DFT results

AgCdGaTe3 [C222] / HSE / computed bandgap energy 0.94 eV
ordered Cd$_{0.8}$Hg$_{0.2}$S$_{0.8}$Te$_{0.2}$ [Cm, no. 8] / WC (remark: doubtful: the gap is so narrow that the bands may be crossed or inverted) / computed bandgap energy 0.03 eV
Ir$_{5}$Ni$_{3}$ [I$\bar{4}$m2, no. 119], ε$_{biax}$ = -2.4% in the (001) plane, all other strains zero / GGA-PBEsol / computed bandgap energy 0.00 eV
In$_{2}$GaTe$_{3}$ [P$\bar{3}$m1, no. 164], biaxially strained by -2% in the (0001) plane / LDA / computed bandgap energy 0.00 eV
MoN$_{2}$ (molybdenum dinitride) [P6$_{3}$/mmc, no. 194], P = 20 GPa / HSE / computed bandgap energy 1.79 eV
cubic perovskite barium zirconium oxide, biaxially strained by -2% in the (110) plane / LDA / computed bandgap energy 3.02 eV; vs expt.: unstrained BaZrO3 (perovskite, Pm-3m): band gap 5.0 eV (powder, optical spectroscopy)
Zn5SeS4 [I-4m2] / HSE / computed bandgap energy 3.05 eV
HoAuSn [P6$_{3}$mc, no. 186] / r²SCAN (remark: 4f levels left out) / computed bandgap energy 0.00 eV
inverse Heusler Mn$_{2}$CoSi / LDA / computed bandgap energy 0.00 eV
ordered Zr$_{0.5}$Ti$_{0.5}$S$_{2}$ [C2/m, no. 12] / HSE / computed bandgap energy 1.11 eV
K$_{2}$NaTcO$_{4}$ [I$\bar{4}$, no. 82] / HSE / computed bandgap energy 1.95 eV
Mn$_{3}$PtTe$_{8}$ [R$\bar{3}$m, no. 166] / HSE / computed bandgap energy 0.00 eV
ScTiW$_{4}$ [F$\bar{4}$3m, no. 216], at the lattice parameters of ScTiFe$_{4}$ / PBEsol+SOC / computed bandgap energy 0.00 eV
RbKMnSe$_{2}$S [C2/m, no. 12] / HSE / computed bandgap energy 0.84 eV
NaAg$_{2}$PO$_{4}$ [I$\bar{4}$2m, no. 121] / HSE / computed bandgap energy 1.90 eV
Mg2OS [Pmmn] / r²SCAN / computed bandgap energy 3.94 eV
C$_{8}$H$_{15}$ClN$_{2}$O [P$\bar{1}$, no. 2] / HSE / computed bandgap energy 5.36 eV
Ba3SnP3 [P21/c] / HSE / computed bandgap energy 1.37 eV
TaZrCrMo$_{3}$ [R3m, no. 160], at the lattice parameters of HfZrCrMo$_{3}$ / HSE / computed bandgap energy 0.00 eV
LaMoON$_{2}$ [P2$_{1}$/c, no. 14] / r²SCAN / computed bandgap energy 0.00 eV
MoCoIr$_{2}$ [Amm2, no. 38] / r²SCAN / computed bandgap energy 0.00 eV
Y$_{2}$Sc$_{2}$ZrP$_{3}$ [I4mm, no. 107] / r2SCAN+rVV10 / computed bandgap energy 0.00 eV
Cr$_{2}$NbSe$_{6}$ [C2/m, no. 12] / r2SCAN+rVV10 / computed bandgap energy 0.00 eV
wurtzite Si$_{0.5}$Ge$_{0.5}$ [P6$_{3}$mc, no. 186], P = 3 GPa / ωB97X / computed bandgap energy 5.19 eV; vs expt.: Si0.5Ge0.5 (alloy, amorphous): optical gap 1.45 eV (film, hydrogenated a-Si,Ge:H, about 50 at.% Ge, glow discharge, Tauc plot)